Simulation summary

According to r²SCAN, Sr3Al2As4 (space group C2/c, monoclinic) has an orientationally averaged static dielectric constant ε(0) of 15.1, an average polar optical phonon energy ħω_po of 24 meV and a mean energy of the phonon modes ⟨E_ph⟩ of 21 meV. According to r²SCAN, In3AlP4 (space group P-43m) has an orientationally averaged static dielectric constant ε(0) of 11.7, an average polar optical phonon energy ħω_po of 44 meV and a mean energy of the phonon modes ⟨E_ph⟩ of 29 meV. According to r²SCAN, ordered Sc0.25Al0.75N (space group Cm, monoclinic) has an orientationally averaged static dielectric constant ε(0) of 9.6, an average polar optical phonon energy ħω_po of 104 meV and a mean energy of the phonon modes ⟨E_ph⟩ of 60 meV. Experimentally, Sc0.25Al0.75N (wurtzite, P63mc) has a static permittivity of 12.5 (film, along c, impedance spectroscopy).